Simulation summary

We ran r²SCAN on KAgCu2Br4 (I222, no. 23) (remark: without LO-TO splitting) and found that its highest zone-center phonon frequency is 294 cm⁻¹.

We ran Stillinger-Weber (force field) on CdZn3Se3Te (Cm, no. 8) (+3% uniaxial strain along [001]) (remark: without LO-TO splitting) and found that its highest zone-center phonon frequency is 316 cm⁻¹.

When Gd2Si4CN6 (P21/c, no. 14) is calculated with r²SCAN (remark: without LO-TO splitting), the highest zone-center phonon frequency is 1019 cm⁻¹.

When TaMoIr2 (Pmmm, no. 47) is calculated with GGA-PBEsol (remark: without LO-TO splitting), the highest zone-center phonon frequency is 231 cm⁻¹.

When InAl3As2Sb2 (R3m, no. 160) (on the lattice of InAl3P2Sb2) is calculated with PET-OMAD-S (machine-learned potential) (remark: without LO-TO splitting), the highest zone-center phonon frequency is 370 cm⁻¹.

When Al2SeSBr2 (P-1, no. 2) is calculated with r²SCAN+D3(BJ) (remark: without LO-TO splitting), the highest zone-center phonon frequency is 499 cm⁻¹.

When zinc-blende ZnO (-1.6% uniaxial strain along [110]) is calculated with GGA-PBEsol (remark: without LO-TO splitting), the highest zone-center phonon frequency is 398 cm⁻¹. In experiments on ZnO (P63mc), the highest zone-centre phonon is 552 cm⁻¹ (the silent B1 mode, at 10 K, by inelastic neutron scattering, on a single crystal).

We ran r²SCAN on AgNa2LaI6 (R3, no. 146) (on the lattice of KNa2LaI6) (remark: without LO-TO splitting) and found that its highest zone-center phonon frequency is 140 cm⁻¹.

We ran r²SCAN on Na2UTe2O10 (C2/m, no. 12) (remark: without LO-TO splitting) and found that its highest zone-center phonon frequency is 838 cm⁻¹.

We ran r²SCAN on Y2Sn5 (Pmmn, no. 59) (remark: without LO-TO splitting) and found that its highest zone-center phonon frequency is 180 cm⁻¹.

We ran GGA-PBEsol on Mo8Cr (I4/mmm) (remark: without LO-TO splitting) and found that its highest zone-center phonon frequency is 265 cm⁻¹.

When HgIn4P4S (R3m, no. 160) is calculated with r²SCAN (remark: without LO-TO splitting), the highest zone-center phonon frequency is 337 cm⁻¹.

We ran GGA-PBEsol on Zr2VC3 (P4/mmm, no. 123) (remark: without LO-TO splitting) and found that its highest zone-center phonon frequency is 762 cm⁻¹.

We ran r²SCAN on ScTiTaO6 (P42nm, no. 102) (remark: has imaginary modes; without LO-TO splitting) and found that its highest zone-center phonon frequency is 841 cm⁻¹.

We ran SevenNet-l3i5 (machine-learned potential) on NiPtH6 (R-3, no. 148) (remark: without LO-TO splitting) and found that its highest zone-center phonon frequency is 1608 cm⁻¹.

When KAgC2 (P4/mmm, no. 123) (-2.25% biaxial strain in the (110) plane, other dimensions held) is calculated with PET-OMat-S (machine-learned potential) (remark: without LO-TO splitting), the highest zone-center phonon frequency is 2029 cm⁻¹. As measured, unstrained KAgC2 (P4/mmm) has a highest zone-centre phonon of 1963 cm⁻¹ (Raman).